Simulation summary

At the HSE06 defect energies with mass action level, MoSe2:Nb (N_Nb = 10^20.67 cm⁻³, T_growth = 1100 °C, anion share = 0.7) shows a log10 p (cm^-3) of 20.67, a log₁₀ of the solubility C_sol in cm⁻³ of 20.94 and a dopant chemical potential relative to saturation of -0.183 eV.
At the r²SCAN level, FeCoNa3O4 in #5 shows an E_f of -1.55 eV atom⁻¹.
According to VASP (PBEsol with hybrid band edges), Si:Ga (N_Ga = 10^19.82 cm⁻³, T_growth = 1200 °C) has a log10 p (cm^-3) of 19.82, a log₁₀ of the solubility C_sol in cm⁻³ of 20.04 and a dopant chemical potential relative to saturation of -0.127 eV.
At the r2SCAN, for the best-conducting or the mean polarisation level, Pt2CaO4 in #131 shows a first plasmon energy Ep (best-conducting or mean polarisation) of 2.56 eV.
Experiment gives PtS (tetragonal, B17, P42/mmc) a band gap of 0.64 eV (polycrystal, thermal gap, p-type). According to HSE06@PBE, tetragonal PtS (ε = +3% along [001], all other strain components zero) has a calculated minimum direct band gap of 1.302 eV.
At the GGA-PBEsol level, Cd3Ca2As3 in #99 shows an E_f of -0.42 eV atom⁻¹.
Measurements on Cs2O (R-3m) find a density of 4.65 g/cm³ and a cohesive energy of 2.58 eV per atom (heats of formation). At the r2SCAN+rVV10 level, anti-CdCl2-type Cs2O shows a volumetric mass density of 4.89 g/cm^3, an energy relative to competing phases of -151 meV per atom and an atomization energy per atom of 2.66 eV atom⁻¹.
According to GGA-PBE, H2SiB2O4 in I-42d has a volumetric mass density of 0.75 g/cm^3, an energy relative to competing phases of 42 meV per atom and an atomization energy per atom of 5.56 eV atom⁻¹.
At the GLLB-SC level, YTlTe2 in R-3m shows a calculated minimum direct band gap of 2.012 eV.
At the GGA-PBEsol level, AgMo3 in #221 shows an a-axis lattice constant of 3.947 Å, a volumetric mass density of 10.69 g/cm^3 and a mean nearest-neighbour distance of 2.791 Å.
At the PBEsol, for the best-conducting or the mean polarisation level, SnPd3Mg3Sb2 in #156 (wavelength: 633, thickness: 10) shows a first plasmon energy Ep (best-conducting or mean polarisation) of 2.17 eV.
At the VASP (LDA) level, knock-on displacement of Hg in InP at a strain of −2.5% shows a threshold displacement energy of 8.93 eV, a critical electron energy for knock-on displacement of 536 keV, an energy barrier to the displaced atom's return of 0.382 eV and an Ω_rel (pair) of -16.1 Å3.
At the r²SCAN level, Al2ZnSe4 in #227 (remark: without LO-TO splitting) shows a highest Γ-point phonon frequency of 385 1/cm.
According to r2SCAN, from the Fermi surface, Ga3NiLu3Ge2 in #189 has a direction-averaged plasma frequency of 3.69 eV.
According to r²SCAN, AlInNSb in #160 has an a-axis lattice constant of 3.911 Å, a lattice constant c of 19.56 Å, a volumetric mass density of 5.337 g/cm^3 and a mean nearest-neighbour distance of 2.156 Å.
At the r²SCAN level, TiHfNBr2 in #156 shows a maximum local magnetic moment of 0.38 Bohr magnetons, a magnetic polarization J of 0.00 T, an abs(P(EF)) of 0.0 % and an E(lowest non-FM order) − E(FM) of -6 meV per magnetic atom.
At the PET-OMAD-S (machine-learned potential) level, VTaNbC3 in I4mm (remark: without LO-TO splitting) shows a highest Γ-point phonon frequency of 761 1/cm.
According to the Bethe-Salpeter equation (on r2SCAN's bands), Rb2O in P-6 has a Bethe-Salpeter binding energy Eb of the first singlet exciton of 0.470 eV, an energy of the first non-dark singlet exciton relative to the lowest singlet of 0.000 meV and an energy of the lowest singlet exciton relative to the lowest triplet of 39.0 meV.
At the r²SCAN level, Li2InSn in F-43m shows an E_f of -0.21 eV atom⁻¹.
Measurements on LuRhO3 (Pnma) find a formation enthalpy of -1180 kJ/mol (at 298 K, by a solid-electrolyte electrochemical cell). According to r²SCAN, LuRhO3 in R-3 (no spin) has an E_f of -2.28 eV atom⁻¹.
According to PBE linear response, Monte Carlo, TiPdF6 in #148 (transition: Néel) has a T_N (linear response) of 47 K.
According to HSEsol, KCdInSb2 in I-4m2 has a total magnetic moment per atom of 0.00 μB per atom.
According to r2SCAN+rVV10, K4HCl2 in #166 has a lowest principal plasma energy of 0.01 eV, a solar absorptance αs (flat surface) of 71 %, a localized surface plasmon resonance quality factor −ε1/ε2 at 633 nm of 0.00 and a reflectivity R(λ = 633 nm) of 8 %.
According to r²SCAN, YTl2SbS4 in #166 has a volumetric mass density of 5.94 g/cm^3, an energy relative to competing phases of 30 meV per atom and an atomization energy per atom of 3.88 eV atom⁻¹.
According to r²SCAN, RbBrCl2 in #140 has a volumetric mass density of 2.93 g/cm^3, an energy relative to competing phases of 19 meV per atom and an atomization energy per atom of 2.36 eV atom⁻¹.
At the r²SCAN level, ScS in #225 (with the lattice vectors of YS) shows an electronic density of states near the Fermi level (within about 0.2 eV) of 0.679 states/eV per atom, an average electron speed at the Fermi level of 6.005 10⁵ m/s, a direction-averaged Drude plasma frequency of 5.659 eV and a directionally averaged resistivity–mean free path product of 9.721 10⁻¹⁶ Ω m².
At the MACE-MPA-0 (machine-learned potential) level, LaGaPb in P63/mmc shows an E_f of -0.45 eV atom⁻¹.
According to r²SCAN, Ce2W9O27 in P2/m has a volumetric mass density of 7.63 g/cm^3, an atomization energy per atom of 6.62 eV atom⁻¹ and an electronic density of states at the Fermi level N(EF) of 0.223 per eV per atom.
At the HSEsol level, HgCsSb in #187 shows a total magnetic moment per atom of 0.00 μB per atom.
According to r2SCAN+D3(BJ), RbN3 in #123 (+3% (100) biaxial strain) has a mean atomic volume of 19.9 Å³ per atom.
According to r²SCAN, Au7La2Sb3 in #12 (ISPIN = 1) has a bulk modulus of 84 GPa.
At the r²SCAN level, Be3Cr2Si in #194 shows a shear modulus μ of 149 GPa and an E of 309 GPa.